r²SCAN+U gives W$_2$InO$_2$F$_6$ in Cm, no. 8 a calculated band gap of 0.00 eV.
r²SCAN+rVV10 predicts that ordered ZrTe$_{0.5}$S$_{1.5}$ in C2/m, no. 12 has a calculated band gap of 0.14 eV.
GGA-PBEsol gives Ga$_3$AsSb$_2$ in P3m1, no. 156 (at p = 4 GPa) a calculated band gap of 0.00 eV.
In the lab, CaZnOS (P63mc) shows an optical gap of 4.5 eV (the peak of the host exciton's band, not its onset, at 10 K, by luminescence excitation spectroscopy, on a powder). G0W0 from r²SCAN, plus r²SCAN's shift by spin-orbit coupling gives calcium zinc oxysulfide in P6$_3$mc, no. 186 (structure from r2SCAN relaxation) a calculated band gap of 4.54 eV.
HSE predicts that Rb$_2$NiC$_2$O$_6$ in R$\bar{3}$m, no. 166 has a calculated band gap of 4.56 eV.
r²SCAN predicts that Al$_3$Au$_2$Ba(110) in C2/m, no. 12 (film thickness 4.2 Å) has a calculated band gap of 0.00 eV.
r²SCAN predicts that PtGeTe in P2$_1$3, no. 198 has a calculated band gap of 0.37 eV.
HSE gives ordered K$_{0.5}$Na$_{1.5}$AgP in Pm, no. 6 a calculated band gap of 1.32 eV.
Measurements on unstrained NiO (R-3m) find a band gap of 4.0 eV (powder, O K-edge x-ray emission and absorption). PBEsol+DMFT predicts that NiO in R-3m (-3% uniaxial strain along [1-100], other dimensions held) has a calculated band gap of 4.51 eV.
r²SCAN predicts that ordered ZnSn$_{0.5}$Si$_{0.5}$N$_2$ in Pmn2$_1$, no. 31 has a calculated band gap of 1.60 eV.
TASK predicts that ZnSiPSb in Cc, no. 9 has a calculated band gap of 1.49 eV.
HSE gives MgFe2Mo2O8Cl2 in C2/m a calculated band gap of 2.76 eV.
HSE gives ScCu$_3$Se$_3$ in R$\bar{3}$, no. 148 a calculated band gap of 1.68 eV.
AM05 gives Ag$_5$Te$_2$Cl in C2/m, no. 12 a calculated band gap of 1.38 eV.
r²SCAN gives AuPt$_2$Y in I4/mmm, no. 139 a calculated band gap of 0.00 eV.
HSE predicts that K4Al2Nb11O20F in I4/mmm has a calculated band gap of 1.13 eV.
HSE gives PuTlGe$_2$Br$_8$ in P$\bar{1}$, no. 2 a calculated band gap of 2.70 eV.
HSE06+D3(BJ) gives Ti$_2$HfS$_6$ in P$\bar{3}$1m, no. 162 (-0.5% isotropic strain within the (0001) plane) a calculated band gap of 0.73 eV.
GW (G0W0 from r²SCAN) predicts that alpha-magnesium sulphate has a calculated band gap of 9.73 eV.
In experiments on unstrained AlZr2 (phase not stated), the band gap is 0 eV (metallic, no gap). M11-L gives AlZr$_2$ in I4/mcm, no. 140 (+1.5% [100] uniaxial strain) a calculated band gap of 0.00 eV.
HSE predicts that VTiS$_3$ in R$\bar{3}$, no. 148 has a calculated band gap of 1.02 eV.
In the lab, unstrained BaSi2 (orthorhombic) shows a band gap of 1.3 eV (polycrystal, resistivity vs temperature). HSEsol gives trigonal BaSi2 in P-3m1 (-1.5% biaxial strain in the (0001) plane) a calculated band gap of 0.00 eV.
GGA-PBEsol gives CsSc18C9 in P-31m a calculated band gap of 0.00 eV.
HSE gives AuGaO2 in P42/mmc a calculated band gap of 1.14 eV.